{"formula": "rock-salt TiC", "sg": "Fm-3m", "xc": "SCAN", "elastic stiffness constant C33 [GPa]": 541, "elastic stiffness constant C44 [GPa]": 189, "elastic stiffness constant C66 [GPa]": 189, "measured": "C44 = 175 GPa (NaCl structure)"}
{"formula": "LaPd4Zn2", "sg": "I4/mmm", "xc": "DFT (PBEsol)", "elastic stiffness constant C33 [GPa]": 197.6, "elastic stiffness constant C44 [GPa]": 28.57, "VRH Poisson's ratio": 0.390, "longitudinal sound velocity vl (polycrystalline) [km s⁻¹]": 4.189, "isotropic aggregate VS [km s⁻¹]": 1.779, "Debye temperature derived from elastic moduli [K]": 234.3}
{"formula": "pyrite-type platinum diantimonide", "xc": "BEEF-vdW", "elastic stiffness constant C33 [GPa]": 186, "elastic stiffness constant C44 [GPa]": 37.7, "elastic stiffness constant C66 [GPa]": 37.7, "measured": "C44 = 59 GPa (pyrite, single crystal, 298 K, ultrasonic pulse-echo)"}
{"formula": "tetragonal Pt2Ti5Ta", "sg": "P-4m2, #115", "case": "same cell size and shape as TaTi5Fe2", "xc": "HSE06 hybrid DFT", "elastic stiffness constant C33 [GPa]": 293.9, "elastic stiffness constant C44 [GPa]": 94.13, "VRH Poisson's ratio": 0.330, "longitudinal sound velocity vl (polycrystalline) [km s⁻¹]": 5.709, "isotropic aggregate VS [km s⁻¹]": 2.875, "Debye temperature derived from elastic moduli [K]": 390.5}
{"formula": "tetragonal Al2NiIr2FeTi2", "sg": "P-4m2, #115", "xc": "HSE06 hybrid DFT", "elastic stiffness constant C33 [GPa]": 331.5, "elastic stiffness constant C44 [GPa]": 146.2, "VRH Poisson's ratio": 0.293, "longitudinal sound velocity vl (polycrystalline) [km s⁻¹]": 6.019, "isotropic aggregate VS [km s⁻¹]": 3.258, "Debye temperature derived from elastic moduli [K]": 457.7}
{"formula": "trigonal lead germanate", "sg": "P3, #143", "xc": "HSE06+D3", "elastic stiffness constant C33 [GPa]": 94.8, "elastic stiffness constant C44 [GPa]": 22.2, "elastic stiffness constant C66 [GPa]": 22.7, "measured": "C33 = 93 GPa (298 K, ultrasonic pulse superposition), C44 = 22.4 GPa (298 K, ultrasonic pulse superposition), C66 = 21.1 GPa (298 K, ultrasonic)"}
{"formula": "auricupride (AuCu3)", "xc": "r²SCAN+rVV10", "elastic stiffness constant C33 [GPa]": 213, "elastic stiffness constant C44 [GPa]": 80.1, "elastic stiffness constant C66 [GPa]": 80.1, "measured": "C44 = 66.3 GPa (single crystal)"}
{"formula": "perovskite barium stannate", "xc": "HSEsol", "elastic stiffness constant C33 [GPa]": 319, "elastic stiffness constant C44 [GPa]": 107, "elastic stiffness constant C66 [GPa]": 107}